Q: What does r2SCAN+rVV10 give for Te (space group C2/m)?
A: The width of hyperbolic range is 0.24 eV and the mean interband ε2 from 800 to 2500 nm is 138.

Task: estimate the r2SCAN+rVV10 result for Al<sub>4</sub>InSb<sub>5</sub> (space group Imm2) (evaluated at temperature T = 300 K).
Answer: frequency below which heat is carried in 100 nm grains (50%) 69 cm-1 and frequency below which heat is carried in 100 nm grains (90%) 123 cm-1

Q: What does r2SCAN shifted to the HSE06 gap give for BaC<sub>4</sub>Ca<sub>3</sub>O<sub>12</sub> (space group R32)?
A: The refractive index at long wavelengths is 1.61, the electronic permittivity is 2.61, the refractive index at 589 nm is 1.63, the birefringence at long wavelengths is 0.146, the birefringence at 589 nm is 0.154 and the Abbe number is 63.

Q: What does r2SCAN give for CoGa<sub>2</sub>MnPt<sub>2</sub>Ti<sub>2</sub> (space group P-4m2)?
A: The field gradient Vzz (Ti) is -0.71 ×10²¹ V/m², the field gradient's asymmetry (Ti) is 0.27, the quadrupole coupling size (Ti) is 4.25 MHz, the highest NQR line (Ti) is 0.905 MHz and the field gradient's asymmetry (Mn) is 0.00.

Task: estimate the MS-PBEl result for Cs<sub>2</sub>I<sub>5</sub>Sc (space group P4/mmm) (uniaxially strained by +0.75% along [001]).
Answer: mean electron mass 3.16 electron masses

Task: estimate the self-consistent phonons (a learned potential corrected by r2SCAN, on DFT's structure as the potential relaxed it when warm) result for HfO<sub>7</sub>P<sub>2</sub> (space group P2<sub>1</sub>/c) (temperature: 300).
Answer: lowest static frequency in the superlattice at 300 K by SCPH in a potential corrected to r2SCAN 44 cm⁻¹, static frequency of the softest mode that doubles the cell at 300 K by SCPH in a potential corrected to r2SCAN 44 cm⁻¹, static frequency of the lowest optical mode at Γ at 300 K by SCPH in a potential corrected to r2SCAN 59 cm⁻¹, anharmonicity σ, with zero-point motion, at 300 K by SCPH in a potential corrected to r2SCAN 0.20, volume at 300 K by SCPH in a potential corrected to r2SCAN 14.32 Å³ per atom and vibrational free energy at 300 K by SCPH in a potential corrected to r2SCAN 72.7 meV per atom

Q: What does GFN1-xTB (tight binding) give for Al<sub>3</sub>Ga<sub>2</sub>InP<sub>6</sub> (space group Pmm2)?
A: The lowest optical phonon at the zone centre (negative if imaginary) is 61.96 cm⁻¹.

Task: estimate the r2SCAN+rVV10 result for CrO<sub>7</sub>SiTe (space group P1).
Answer: computed band gap 1.97 eV

Experimentally, VO2 (monoclinic, P21/c) has a density of 4.65 g/cm³ (X-ray density).
Q: What does r2SCAN+U give for VO2 (space group C2/m)?
A: The energy above hull is 74 meV/atom and the density is 4.05 g/cm³.

Measurements on CdGeLi2S4 (Pmn21) find a band gap of 3.15 eV.
Q: What does r2SCAN + spin-orbit coupling give for CdGeLi<sub>2</sub>S<sub>4</sub> (space group Pmn2<sub>1</sub>)?
A: The r2SCAN gap with the coupling is 2.82 eV.

Q: What does HSE06 give for AsCdCs<sub>2</sub>K<sub>2</sub>P (space group R-3m) (R-3m ordering, 0% unlike pairs)?
A: The energy relative to the R3m order is 0.035 meV/atom.

Q: What does r2SCAN+U+rVV10 give for Cl<sub>3</sub>FrNi (space group P6<sub>3</sub>/mmc)?
A: The energy above hull is 0.0 meV/atom, the density is 4.80 g/cm³ and the formation energy with spin-orbit coupling is -1.584 eV/atom.

Q: What does r2SCAN+U give for AlF<sub>6</sub>FeTl (space group C2)?
A: The magnetisation is 0.32 T.

Q: What does r2SCAN+rVV10 give for BaBiBSe4 (space group C2/m)?
A: The quadrupole coupling size (Bi) is 439 MHz, the highest NQR line (Bi) is 72.1 MHz, the field gradient Vzz (B) is 2.67 ×10²¹ V/m², the field gradient's asymmetry (B) is 0.05, the quadrupole coupling size (B) is 2.62 MHz and the highest NQR line (B) is 1.31 MHz.

Q: What does MACE-MPA-0 (machine-learned potential) give for Au<sub>5</sub>GaP (space group P4/mmm)?
A: The lowest optical phonon at the zone centre (negative if imaginary) is 23.69 cm⁻¹.

Task: estimate the r2SCAN result for TiTa2Ru3 (space group P4/mmm).
Answer: electrons per atom (filled shells, Ti 3d) 2.7, band centre from the Fermi level (filled shells, Ti 3d) -3.08 eV, electrons per atom (filled shells, Ta 5d) 3.8, band centre from the Fermi level (filled shells, Ta 5d) -3.56 eV, electrons per atom (filled shells, Ru 4d) 7.3 and band centre from the Fermi level (filled shells, Ru 4d) -3.49 eV

Task: estimate the r2SCAN result for CsF<sub>6</sub>Sb (space group R-3m).
Answer: quadrupole coupling size (Sb) 18.5 MHz, highest NQR line (Sb) 5.55 MHz, field gradient Vzz (F) 15.2 ×10²¹ V/m² and field gradient's asymmetry (F) 0.07

Q: What does r2SCAN give for PbBi2Ta2O9 (space group I4/mmm)?
A: The volume is 13.6 Å³ per atom.

Task: estimate the r2SCAN result for Mn3GaVSe8 (space group R3m).
Answer: energy of formation -0.75 eV per atom

Task: estimate the r2SCAN result for a-Ta<sub>0.9</sub>Ge<sub>0.1</sub>O<sub>2.45</sub> on top of GaN (remark: a learned potential made the glass).
Answer: insulator density 6.379 g/cm³ and insulator's optical permittivity 3.725

Q: What does DD-RSH-CAM give for Cu vacancy in Cu2In2SeS3 (space group C2)?
A: The transition level above valence band (0/-1) is 0.05 eV and the transition level below conduction band (0/-1) is 1.45 eV.

Q: What does r2SCAN+DMFT at 600 K with a fixed double counting, paramagnetic give for LaFe5P3 (space group Cmcm) (double counting: fixed, bands: r2scan, kelvin: 600)?
A: The paramagnet's gap by DMFT is 0.0 eV and the largest instantaneous local moment along one axis by DMFT is 1.96 μB.

Task: estimate the r2SCAN+rVV10 with HSE06 band edges result for the point defect Si<sub>As</sub> in haidingerite (CaHAsO<sub>4</sub>·H<sub>2</sub>O) (remark: further charges may be stable).
Answer: emission width at 300 K (electron capture at charge 0) 0.84 eV

Q: What does r2SCAN give for a (011)-oriented surface of La<sub>3</sub>Pd<sub>5</sub>Si (space group Imma) (outermost layer La, subsurface 2 Pd)?
A: The work function is 3.15 eV.

Task: estimate the r2SCAN result for tetragonal FOY.
Answer: nearest neighbours (Y–F) 2.21 Å and nearest neighbours (Y–O) 2.22 Å

Task: estimate the r2SCAN+rVV10 with HSE06 band edges result for interstitial H in GaAlSb2 (space group R3m) (in the growth that favours it most).
Answer: formation energy with Fermi level in mid gap 1.82 eV

Q: What does HSE06 give for Mg on In's site in In7GaP8 (space group F-43m) (site 24g at 0.0 0.25 0.25)?
A: The transition level above valence band (0/-1) is 0.05 eV and the transition level below conduction band (0/-1) is 1.36 eV.

Q: What does r2SCAN shifted to the HSE06 gap give for SmNdO$_{2}$Se (space group #156)?
A: The refractive index at 589 nm (across c) is 2.32 and the refractive index at 589 nm (along c) is 2.36.

Task: estimate the r2SCAN result for AgIn<sub>3</sub>La<sub>4</sub> (space group P4/mmm).
Answer: nearest neighbours (La–Ag) 3.31 Å and nearest neighbours (La–In) 3.40 Å

Task: estimate the r2SCAN result for P<sub>2</sub>RhW (space group P6<sub>3</sub>/mmc).
Answer: width of hyperbolic range 0.00 eV and mean interband ε2 from 800 to 2500 nm 15

Q: What does r2SCAN give for In<sub>2</sub>Si<sub>2</sub>Ti<sub>5</sub> (space group Cmce)?
A: The colour CIELAB (L*) is 77, the colour CIELAB (a*) is -2, the colour CIELAB (b*) is 2 and the colour CIELAB (C*) is 3.

Q: What does r2SCAN+rVV10 give for AuInTe<sub>3</sub>Zr (space group Cmcm)?
A: The electrons per atom (filled shells, Au 5d) is 9.6, the band centre from the Fermi level (filled shells, Au 5d) is -5.04 eV, the electrons per atom (filled shells, In 5s) is 1.8, the band centre from the Fermi level (filled shells, In 5s) is -4.10 eV, the electrons per atom (filled shells, In 5p) is 1.3 and the electrons per atom (filled shells, Zr 4d) is 2.9.